Calculated properties

OsGa24B7N32 [No. 1] | r2SCAN meta-GGA (remark: the magnetic order is undecided) | maximum local magnetic moment 0.43 μB | saturation magnetisation μ_0M_s 0.02 T | energy advantage of parallel spin alignment over the best alternative arrangement 0.0 meV per magnetic atom
FeTi(BO3)2 [R-3] | r2SCAN+U | maximum local magnetic moment 4.08 μB | saturation magnetisation μ_0M_s 0.75 T
melilite CoSr2Ge2O7 | r2SCAN+U | maximum local magnetic moment 2.50 μB | saturation magnetisation μ_0M_s 0.00 T | energy advantage of parallel spin alignment over the best alternative arrangement -3 meV per magnetic atom [experiment: ordered moment = 2.81 μB (for Co, 2.5 K, neutron powder diffraction), saturation moment per atom = 0.285 μB (in a saturating field, in the basal plane, 1.4 K, pulsed-field magnetization)]
MnFe4Ga [P-1] | r2SCAN meta-GGA | maximum local magnetic moment 3.43 μB | saturation magnetisation μ_0M_s 2.15 T | abs((N_↑ − N_↓)/(N_↑ + N_↓)) at E_F 42 % | energy advantage of parallel spin alignment over the best alternative arrangement 59 meV per magnetic atom
Mn2Fe3Al3 [Cm] | r2SCAN meta-GGA | maximum local magnetic moment 3.37 μB | saturation magnetisation μ_0M_s 0.00 T | abs((N_↑ − N_↓)/(N_↑ + N_↓)) at E_F 0.00 % | energy advantage of parallel spin alignment over the best alternative arrangement -45 meV per magnetic atom
GaIr7Fe6 [No. 148] | r2SCAN meta-GGA | maximum local magnetic moment 3.37 μB | saturation magnetisation μ_0M_s 0.00 T | abs((N_↑ − N_↓)/(N_↑ + N_↓)) at E_F 0.00 % | energy advantage of parallel spin alignment over the best alternative arrangement -119 meV per magnetic atom
TaScFeO5 [No. 9] | r2SCAN+U | maximum local magnetic moment 3.41 μB | saturation magnetisation μ_0M_s 0.00 T | energy advantage of parallel spin alignment over the best alternative arrangement -17 meV per magnetic atom
RuO3 [Pnma] | r2SCAN+rVV10 | maximum local magnetic moment 0.52 μB | saturation magnetisation μ_0M_s 0.00 T | abs((N_↑ − N_↓)/(N_↑ + N_↓)) at E_F 0.00 % | energy advantage of parallel spin alignment over the best alternative arrangement -8.2 meV per magnetic atom
TiSeBr [No. 11] | r2SCAN+rVV10 | maximum local magnetic moment 0.72 μB | saturation magnetisation μ_0M_s 0.00 T | abs((N_↑ − N_↓)/(N_↑ + N_↓)) at E_F 0.00 % | energy advantage of parallel spin alignment over the best alternative arrangement -25 meV per magnetic atom
FeMn3Si4 [No. 146] | r2SCAN meta-GGA | maximum local magnetic moment 2.11 μB | saturation magnetisation μ_0M_s 0.91 T | abs((N_↑ − N_↓)/(N_↑ + N_↓)) at E_F 53 % | energy advantage of parallel spin alignment over the best alternative arrangement 60 meV per magnetic atom
Cu2AgAsO4 [No. 2] | r2SCAN+rVV10 (remark: the magnetic order is undecided) | maximum local magnetic moment 0.63 μB | saturation magnetisation μ_0M_s 0.00 T | abs((N_↑ − N_↓)/(N_↑ + N_↓)) at E_F 0.00 % | energy advantage of parallel spin alignment over the best alternative arrangement -2 meV per magnetic atom
LiLaRe2O6 [R3] | HSE06 hybrid DFT | maximum local magnetic moment 1.30 μB | saturation magnetisation μ_0M_s 0.00 T | energy advantage of parallel spin alignment over the best alternative arrangement -363 meV per magnetic atom
IrLa6O12 [No. 148] | r2SCAN meta-GGA (remark: the magnetic order is undecided) | maximum local magnetic moment 1.23 μB | saturation magnetisation μ_0M_s 0.11 T | energy advantage of parallel spin alignment over the best alternative arrangement -1 meV per magnetic atom
La2Yb2Te5 [Pmc21] | r2SCAN+rVV10 (remark: the magnetic order is undecided) | maximum local magnetic moment 0.06 μB | saturation magnetisation μ_0M_s 0.00 T | abs((N_↑ − N_↓)/(N_↑ + N_↓)) at E_F 30 % | energy advantage of parallel spin alignment over the best alternative arrangement 0.0 meV per magnetic atom
MnCs3H5 [No. 140] | r2SCAN meta-GGA | maximum local magnetic moment 3.44 μB | saturation magnetisation μ_0M_s 0.00 T | energy advantage of parallel spin alignment over the best alternative arrangement -7 meV per magnetic atom
ferrous orthosilicate [No. 122] | r2SCAN+U | maximum local magnetic moment 3.38 μB | saturation magnetisation μ_0M_s 0.00 T | energy advantage of parallel spin alignment over the best alternative arrangement -32 meV per magnetic atom [experiment: Fe2SiO4 (Pnma): ordered moment = 4.4 μB (single crystal, for Fe, single-crystal neutron diffraction)]
VMgB4 [No. 191] | r2SCAN meta-GGA | maximum local magnetic moment 0.81 μB | saturation magnetisation μ_0M_s 0.00 T | abs((N_↑ − N_↓)/(N_↑ + N_↓)) at E_F 0.00 % | energy advantage of parallel spin alignment over the best alternative arrangement -54 meV per magnetic atom
VMg2N2 [No. 164] | r2SCAN meta-GGA | maximum local magnetic moment 0.99 μB | saturation magnetisation μ_0M_s 0.00 T | abs((N_↑ − N_↓)/(N_↑ + N_↓)) at E_F 0.00 % | energy advantage of parallel spin alignment over the best alternative arrangement -11 meV per magnetic atom
Be8Cu3Co [No. 160] | r2SCAN meta-GGA | maximum local magnetic moment 1.19 μB | saturation magnetisation μ_0M_s 0.00 T | abs((N_↑ − N_↓)/(N_↑ + N_↓)) at E_F 0.00 % | energy advantage of parallel spin alignment over the best alternative arrangement -25 meV per magnetic atom
LuNi2O4 [Fd-3m] | r2SCAN meta-GGA | maximum local magnetic moment 1.33 μB | saturation magnetisation μ_0M_s 0.45 T | abs((N_↑ − N_↓)/(N_↑ + N_↓)) at E_F 100 % | energy advantage of parallel spin alignment over the best alternative arrangement 16 meV per magnetic atom
Fe9F31 [No. 1] | HSE06 hybrid DFT | maximum local magnetic moment 4.13 μB | saturation magnetisation μ_0M_s 0.11 T | energy advantage of parallel spin alignment over the best alternative arrangement -133 meV per magnetic atom
W4TiN6 [No. 20] | r2SCAN meta-GGA | maximum local magnetic moment 0.71 μB | saturation magnetisation μ_0M_s 0.00 T | energy advantage of parallel spin alignment over the best alternative arrangement -72 meV per magnetic atom
Ba4FeNbO8 [P21/c] | r2SCAN+U (remark: the magnetic order is undecided) | maximum local magnetic moment 3.69 μB | saturation magnetisation μ_0M_s 0.12 T | energy advantage of parallel spin alignment over the best alternative arrangement 0.0 meV per magnetic atom
TaRuO5 [No. 14] | r2SCAN+rVV10 | maximum local magnetic moment 1.24 μB | saturation magnetisation μ_0M_s 0.00 T | abs((N_↑ − N_↓)/(N_↑ + N_↓)) at E_F 0.00 % | energy advantage of parallel spin alignment over the best alternative arrangement -115 meV per magnetic atom